Simulation summary

| Compound | Space group | Case | Theory | Remark | Result | measured |
|---|---|---|---|---|---|---|
| Cd2(OH)3Cl | Pnma | - | r2SCAN meta-GGA | - | electron density of states mass 0.38 m_e; effective density of conduction states at 300 K 5.9e+18 per cm³; distance to the next conduction band 1.90 eV; hole mass 2.6 m_e; hole density of states mass 2.6 m_e; effective density of valence states at 300 K 1.1e+20 per cm³ | - |
| Na2CaPuF8 | I-4m2 | - | r2SCAN meta-GGA | - | net moment 0.33 μB per atom | - |
| RhSbS4 | C2/m | hole carriers | r2SCAN + spin-orbit coupling | The undoped crystal's own electrons and holes change the coefficient by 10 μV/K or more up to 10¹⁸ per cm³ at 900 K, and the second set's often at heavier doping and lower temperature too. Those values hang on the gap, and on giving electrons and holes the same relaxation time. r2SCAN usually makes a gap too narrow. HSE06 gives these bands a gap of 1.69 eV | Seebeck coefficient at 600 K (doping 1e+18 per cm³) 781 μV/K; Seebeck coefficient at 600 K (doping 1e+19 per cm³) 582 μV/K; Seebeck coefficient at 600 K (doping 1e+20 per cm³) 384 μV/K; Seebeck coefficient at 600 K (doping 1e+21 per cm³) 190 μV/K | - |
| Y2SnTe4 | C2/m | holes | HSE06 + spin-orbit coupling | - | Seebeck coefficient at 300 K (doping 1e+18 per cm³) 422 μV/K; Seebeck coefficient at 300 K (doping 1e+19 per cm³) 230 μV/K; Seebeck coefficient at 300 K (doping 1e+20 per cm³) 87 μV/K; Seebeck coefficient at 300 K (doping 1e+21 per cm³) 24 μV/K | - |
| Cs2AgIrF6 | Fm-3m | - | r2SCAN meta-GGA | - | energy above hull 37 meV/atom; cohesive energy 3.83 eV/atom; density 6.41 g/cm³; formation energy with spin-orbit coupling -2.177 eV/atom | - |
| Nb3Au | Pm-3n | - | OFR2 | - | calculated band gap 0.00 eV | band gap 0 eV (A15, a metal, no gap) |
| ZrNi3Ge2Si2 | Pm | - | MS0 | - | density of states within about 0.2 eV of the Fermi level 0.372 states/eV per atom | - |
| Fm-3m ThGe(100) on P4/nmm BiOI(001) | - | - | r2SCAN+rVV10 | - | shortest distance across 3.34 Å | - |
| Ac3Cu2RhO9 | C2/m | - | r2SCAN shifted to the HSE06 gap | - | refractive index at 589 nm (at 27° from a) 2.26; refractive index at 589 nm (at 29° from c) 3.11; refractive index at 589 nm (along b) 3.69 | - |
| ordered GeSe0.25S0.75 | P-1 | Ge vacancy (Va_Ge) diffusion, ion charge: 2, path: the easiest | HSE06 on a learned potential's paths | - | migration barrier 0.73 eV | - |
| Ca2MnIr3Ge4 | P-4m2 | - | r2SCAN meta-GGA | - | states at the Fermi level 0.55 per eV per atom | - |
| Y3Sc2Al3 | Immm | - | r2SCAN meta-GGA | metallic, and in good metals electrons carry most of the heat | bulk over shear modulus 1.59; longitudinal sound speed 5.55 km/s; transverse sound speed 3.25 km/s; mean sound speed 3.60 km/s; Debye temperature 372 K; minimum lattice thermal conductivity 0.81 W/(m K) | - |
| 4H-SiC | P63mc | C on Si's site next to C on Si's site | HSE06 hybrid DFT | - | binding energy (positive if they attract) (C_Si(0) + C_Si(0) + 2 h⁺ → C_Si–C_Si(+2)) 0.29 eV; binding energy (positive if they attract) (C_Si(0) + C_Si(0) + h⁺ → C_Si–C_Si(+1)) 0.13 eV; binding energy (positive if they attract) (C_Si(0) + C_Si(0) → C_Si–C_Si(0)) -0.10 eV | - |
| Ag4SnSb | P4/mmm | - | HSE06 hybrid DFT | - | energy of formation 0.05 eV per atom | - |
| ordered ZnSnAs0.5P1.5 | C2 | - | r2SCAN with HSE06 band edges | - | p type limit above valence band -0.06 eV; n type limit below conduction band 0.11 eV | - |
| ordered Ta2W0.5Mo0.5 | P4/mmm | - | r2SCAN meta-GGA | - | resistivity times mean free path along worst axis 13.3 ×10⁻¹⁶ Ω m² | - |
| KRhF6 | R-3 | -2% biaxial strain in the (10-10) plane | r2SCAN meta-GGA | - | lattice constant c 7.056 Å; density 3.860 g/cm³; mean distance to the nearest neighbour 1.983 Å; shortest distance from K to its first shell of neighbours 2.768 Å; longest distance from K to its first shell of neighbours 2.892 Å; strain normal to the (10-10) plane 1.524 % | unstrained KRhF6 (R-3): a = 7.406, c = 7.271 Å (single crystal, 158 K, single-crystal XRD) |
| Pd(001)/LaInO3(100) | - | - | r2SCAN+rVV10 | - | spacing 1.65 Å | - |
| SnPtTe4 | P2/m | - | DFT (PBEsol) | - | lowest optical phonon at the zone centre (negative if imaginary) 27.10 cm⁻¹ | - |
| Hf4Ir4Bi3Sb | P-43m | - | HSE06 hybrid DFT | - | mean electron mass 0.08 electron masses | - |
| HgCrMoF6 | P-31c | - | r2SCAN+U | - | Curie temperature 25 K; mean field temperature 67 K; Curie Weiss temperature 67 K; magnon bandwidth 23 meV | - |
| VCl3 | P-1 | - | r2SCAN+U+rVV10 | - | rms displacement along one axis at 0 K (V) 0.046 Å; rms displacement along one axis at 0 K (Cl) 0.058 Å | - |
| YPdGa | Pnma | - | r2SCAN+rVV10 | - | volume 19.4 Å³ per atom | - |
| W2NiB2 | Immm | - | r2SCAN meta-GGA | - | net moment 0.00 μB per atom | - |
| MgInGaSe4 | I-4 | - | r2SCAN+rVV10 | - | nearest neighbours (Ga–Se) 2.42 Å; nearest neighbours (Mg–Se) 2.58 Å; nearest neighbours (In–Se) 2.60 Å | - |
| CaAg3VO4 | P-1 | spin polarization neglected | r2SCAN+U | - | energy of formation -1.80 eV per atom | - |
| NaTaVCo2Sb3 | P3m1 | - | r2SCAN meta-GGA | - | volume 20.2 Å³ per atom | - |
| arsenopyrite-type RuSbS | - | - | r2SCAN meta-GGA | - | thermal expansion at 300 K (a) 6.8 ppm/K; thermal expansion at 300 K (b) 7.3 ppm/K; thermal expansion at 300 K (c) 7.0 ppm/K | - |
| Ca6Ag5Ge | Cmmm | - | r2SCAN meta-GGA | - | mean Bader charge (Ca) 1.34 e; mean Bader charge (Ag) -1.23 e; mean Bader charge (Ge) -1.90 e | - |
| ordered SnSi2.5Ge1.5C2 | R3m | at 0.5 GPa | r2SCAN+rVV10 | - | lattice constant a 3.190 Å; lattice constant c 78.02 Å; density 4.663 g/cm³; mean distance to the nearest neighbour 2.096 Å; shortest distance from Si to its first shell of neighbours 1.798 Å; longest distance from Si to its first shell of neighbours 2.479 Å | - |
| CuZn(110) on Ti-ended Ti5Si3(0001) (Mn5Si3 structure) | - | - | r2SCAN+rVV10 | - | work of separation 3.47 J/m²; work of adhesion (at most twice the metal's surface energy) 3.23 J/m²; contact angle 0 degrees; spacing 0.94 Å | - |
| Ca3Ni4Si4 | Immm | - | r2SCAN meta-GGA | - | resistivity times mean free path along worst axis 36.6 ×10⁻¹⁶ Ω m² | - |